Computed values

Calculations on TaReSi (P-62m) with r²SCAN yield an E_hull of 22 meV/atom, a cohesive energy per atom of 7.25 eV/atom, a D(E_F) of 0.73 per eV per atom, a Sommerfeld constant without mass enhancement of 5.16 mJ/(mol K²), a ρ of 14.84 g/cc and a ΔE_f with SOC of -0.510 eV/atom. In the lab, TaReSi (Ima2) shows a Sommerfeld coefficient of 5.37 mJ/(mol K²) (below 15 K, from the heat capacity, on a polycrystal).
With r²SCAN, we obtain for Zr₅Si₃ (I4/mcm) an E_hull of 55 meV/atom, a cohesive energy per atom of 6.14 eV/atom, a D(E_F) of 0.81 per eV per atom, a Sommerfeld constant without mass enhancement of 15.20 mJ/(mol K²) and a ρ of 5.87 g/cc. In the lab, Zr5Si3 (Mn5Si3 type, P63/mcm) shows a density of 6 g/cm³. In the lab, Zr5Si3 (P63/mcm) shows a Sommerfeld coefficient of 23.36 mJ/(mol K²) (low-temperature specific heat).
With r²SCAN, we obtain for ZnLaGeF (P4/nmm) an E_hull of 0.0 meV/atom, a cohesive energy per atom of 4.48 eV/atom, a D(E_F) of 0.07 per eV per atom, a Sommerfeld constant without mass enhancement of 0.68 mJ/(mol K²) and a ρ of 6.69 g/cc.
Calculations on SnAl₂Sr₃Ge (Imm2) with r²SCAN yield an E_hull of 11 meV/atom, a cohesive energy per atom of 3.41 eV/atom, a D(E_F) of 0.28 per eV per atom, a Sommerfeld constant without mass enhancement of 4.62 mJ/(mol K²), a ρ of 4.00 g/cc and a ΔE_f with SOC of -0.599 eV/atom.
Calculations on Pd₄ZrSc₂Ge₄ (Immm) with r²SCAN yield an E_hull of 24 meV/atom, a cohesive energy per atom of 4.99 eV/atom, a D(E_F) of 0.60 per eV per atom, a Sommerfeld constant without mass enhancement of 15.5 mJ/(mol K²) and a ρ of 7.97 g/cc.
Calculations on Bi₂Hf₄SbAs (P3̄m1) with r²SCAN yield an E_hull of 52 meV/atom, a cohesive energy per atom of 4.96 eV/atom, a D(E_F) of 0.28 per eV per atom, a Sommerfeld constant without mass enhancement of 5.36 mJ/(mol K²), a ρ of 11.63 g/cc and a ΔE_f with SOC of -0.525 eV/atom.
Calculations on AuCuRh₂Sc₄ (R3̄m) with r²SCAN yield an E_hull of 44 meV/atom, a cohesive energy per atom of 5.07 eV/atom, a D(E_F) of 0.56 per eV per atom, a Sommerfeld constant without mass enhancement of 10.56 mJ/(mol K²), a ρ of 7.72 g/cc and a ΔE_f with SOC of -0.791 eV/atom.
With r²SCAN, we obtain for GaPdYLa (Amm2) an E_hull of 66 meV/atom, a cohesive energy per atom of 4.49 eV/atom, a D(E_F) of 0.67 per eV per atom, a Sommerfeld constant without mass enhancement of 6.36 mJ/(mol K²) and a ρ of 6.67 g/cc.
With r²SCAN, we obtain for Mn4RhPd3 (Pmmm) an E_hull of 6 meV/atom, a cohesive energy per atom of 4.35 eV/atom, a D(E_F) of 0.37 per eV per atom, a Sommerfeld constant without mass enhancement of 6.96 mJ/(mol K²) and a ρ of 9.17 g/cc.
With r²SCAN, we obtain for Al₄Ni₂Fe (R3̄m) an E_hull of 19 meV/atom, a cohesive energy per atom of 4.56 eV/atom, a D(E_F) of 0.25 per eV per atom, a Sommerfeld constant without mass enhancement of 4.06 mJ/(mol K²) and a ρ of 5.08 g/cc.
With r²SCAN, we obtain for Ni₂₅Si₉ (P3̄) an E_hull of 12 meV/atom, a cohesive energy per atom of 5.10 eV/atom, a D(E_F) of 0.56 per eV per atom, a Sommerfeld constant without mass enhancement of 44.9 mJ/(mol K²) and a ρ of 7.90 g/cc.
Calculations on Pd₈CrMg₂ (C2/m) with r²SCAN yield an E_hull of 29 meV/atom, a cohesive energy per atom of 3.97 eV/atom, a D(E_F) of 0.72 per eV per atom, a Sommerfeld constant without mass enhancement of 18.8 mJ/(mol K²) and a ρ of 9.51 g/cc.
Calculations on PdBa₆N (C2/m) with r²SCAN+rVV10 yield an E_hull of 50 meV/atom, a cohesive energy per atom of 3.18 eV/atom, a D(E_F) of 0.66 per eV per atom, a Sommerfeld constant without mass enhancement of 12.48 mJ/(mol K²) and a ρ of 4.35 g/cc.
Calculations on FeZn8 (Immm) with r²SCAN yield an E_hull of 35 meV/atom, a cohesive energy per atom of 1.80 eV/atom, a D(E_F) of 0.31 per eV per atom, a Sommerfeld constant without mass enhancement of 6.48 mJ/(mol K²) and a ρ of 7.71 g/cc.
With r²SCAN, we obtain for K2PuHfS4 (P2/m) an E_hull of 29 meV/atom, a cohesive energy per atom of 4.71 eV/atom, a D(E_F) of 0.38 per eV per atom, a Sommerfeld constant without mass enhancement of 7.28 mJ/(mol K²), a ρ of 5.30 g/cc and a ΔE_f with SOC of -1.807 eV/atom.
With r²SCAN+rVV10, we obtain for Bi₄CuLa₂ (P4̄m2) an E_hull of 10 meV/atom, a cohesive energy per atom of 4.00 eV/atom, a D(E_F) of 0.42 per eV per atom, a Sommerfeld constant without mass enhancement of 7.00 mJ/(mol K²), a ρ of 9.46 g/cc and a ΔE_f with SOC of -0.756 eV/atom.